Q: What does GGA-PBE give for Al6NbTa in #123?
A: The lattice constant a is 3.857 Å and the lattice constant c is 8.604 Å.

Q: What does r²SCAN give for alpha-quartz silicon(IV) oxide in #154?
A: The lattice constant a is 4.925 Å and the lattice constant c is 5.422 Å.
In the lab, it shows a = 4.913, c = 5.405 Å (alpha quartz, 298 K, X-ray powder diffraction).

Task: estimate the GGA-PBEsol result for Ti2Cd in I4/mmm.
Answer: lattice constant a 2.817 Å, lattice constant c 13.32 Å, density 6.541 g/cm³ and mean distance to the nearest neighbour 2.799 Å
In experiments on it, a = 2.865, c = 13.42 Å (powder, X-ray diffraction).

Task: estimate the GGA-PBEsol result for sphalerite zinc monoselenide.
Answer: lattice constant a 5.629 Å, density 5.375 g/cm³, mean distance to the nearest neighbour 2.438 Å and mean distance from Zn to its 4 nearest neighbours 2.438 Å
Measurements on it find a = 5.671 Å (300 K) and a density of 5.27 g/cm³ (Irtran 4).

Q: What does GGA-PBEsol give for wurtzite BP in P63mc (+2% uniaxial strain along [0001])?
A: The lattice constant a is 3.176 Å, the lattice constant c is 5.380 Å, the density is 2.952 g/cm³, the mean distance to the nearest neighbour is 1.957 Å, the shortest distance from B to its first shell of neighbours is 1.957 Å and the longest distance from B to its first shell of neighbours is 2.005 Å.
Measurements on unstrained BP (cubic, F-43m) find a density of 2.97 g/cm³ (theoretical density).

Task: estimate the r²SCAN result for 2H-GeSi ((0001) plane strained biaxially by -0.8%).
Answer: lattice constant a 3.872 Å, lattice constant c 6.466 Å, density 3.985 g/cm³, mean distance to the nearest neighbour 2.382 Å, shortest distance from Ge to its first shell of neighbours 2.382 Å and longest distance from Ge to its first shell of neighbours 2.409 Å

Task: estimate the GGA-PBE result for BiO6Ru2Ti in #146.
Answer: lattice constant a 5.216 Å, lattice constant c 15.24 Å, density 7.700 g/cm³, mean distance to the nearest neighbour 2.026 Å and mean distance from Ru to its 6 nearest neighbours 2.110 Å

Q: What does PBE+D3(BJ) give for GaInSe2 in #164?
A: The lattice constant a is 3.893 Å, the lattice constant c is 16.41 Å, the density is 5.280 g/cm³, the mean distance to the nearest neighbour is 2.571 Å and the mean spacing of the layers is 8.205 Å.

Q: What does LDA give for rock-salt InN in Fm-3m?
A: The lattice constant a is 4.613 Å, the density is 8.719 g/cm³ and the mean distance to the nearest neighbour is 2.306 Å.
In experiments on InN (P63mc), the density is 6.89 g/cm³ (298 K, Archimedean displacement).

Task: estimate the r²SCAN result for AuGeLa in #186 ((0001) plane strained biaxially by -0.75%).
Answer: lattice constant a 4.457 Å, lattice constant c 8.307 Å, density 9.495 g/cm³, mean distance to the nearest neighbour 2.793 Å, shortest distance from Au to its first shell of neighbours 2.585 Å and longest distance from Au to its first shell of neighbours 2.585 Å
In the lab, unstrained AuGeLa (P63mc) shows a = 4.462, c = 8.161 Å (diffraction).

Task: estimate the GGA-PBEsol result for Ge substituting for Si (next to 1 Mo, 5 Pt and 2 Si) in MoPt2Si3 in Pmc21 (1 in 12).
Answer: lattice constant a 3.489 Å, lattice constant b 9.175 Å, lattice constant c 5.487 Å, mean distance from the doped site to its 8 nearest neighbours 2.620 Å and change in volume per atom 0.665 %

Task: estimate the GGA-PBEsol result for zinc-blende GaSb in F-43m (at 8 GPa).
Answer: lattice constant a 5.876 Å, density 6.270 g/cm³, mean distance to the nearest neighbour 2.544 Å, shortest distance from Ga to its first shell of neighbours 2.544 Å, longest distance from Ga to its first shell of neighbours 2.544 Å and change in volume -10.96 %
Measurements on GaSb (zincblende, F-43m) at ambient pressure find a = 6.096 Å (300 K) and a density of 5.62 g/cm³.

Q: What does GGA-PBEsol give for HfSi4Ti in #22?
A: The lattice constant a is 4.891 Å, the lattice constant b is 8.376 Å, the lattice constant c is 8.683 Å, the density is 6.325 g/cm³ and the mean distance to the nearest neighbour is 2.574 Å.

Q: What does GGA-PBEsol give for WC-type niobium(III) nitride?
A: The lattice constant a is 2.935 Å, the lattice constant c is 2.857 Å, the density is 8.331 g/cm³ and the mean distance to the nearest neighbour is 2.216 Å.
Measurements on it find a = 2.95 Å (WC type, Nb-rich limit of homogeneity range). Measurements on NbN (δ, cubic, B1 (rock-salt), Fm-3m) find a density of 8.47 g/cm³ (calculated from X-ray lattice constants).

Task: estimate the GGA-PBEsol result for vanadium incorporated on the Ti sublattice in CInTiZr in #187 (dopant: V, 12.5%).
Answer: lattice constant a 3.216 Å, lattice constant c 14.44 Å, mean distance from the doped site to its 3 nearest neighbours 2.064 Å and change in volume per atom -0.751 %

Task: estimate the r²SCAN result for InN2Sc in #129.
Answer: lattice constant a 3.245 Å, lattice constant c 9.183 Å, density 6.448 g/cm³ and mean distance to the nearest neighbour 2.249 Å

Task: estimate the GGA-PBEsol result for hexagonal zinc monosulfide ((0001) plane strained biaxially by +1.6%).
Answer: lattice constant a 3.841 Å, lattice constant c 6.145 Å, density 4.121 g/cm³, mean distance to the nearest neighbour 2.329 Å, shortest distance from Zn to its first shell of neighbours 2.329 Å and longest distance from Zn to its first shell of neighbours 2.339 Å
As measured, unstrained ZnS (wurtzite 2H, P63mc) has a density of 4.09 g/cm³ (X-ray density). As measured, unstrained ZnS (wurtzite, P63mc) has a = 3.814, c = 6.258 Å (298 K).

Q: What does GGA-PBE give for C4HfNbTa2 in #65 (uniaxial strain ∥ [100]: -1.5%)?
A: The lattice constant a is 6.294 Å, the lattice constant b is 9.053 Å, the lattice constant c is 3.207 Å, the density is 12.38 g/cm³, the mean distance to the nearest neighbour is 2.242 Å and the shortest distance from Hf to its first shell of neighbours is 2.264 Å.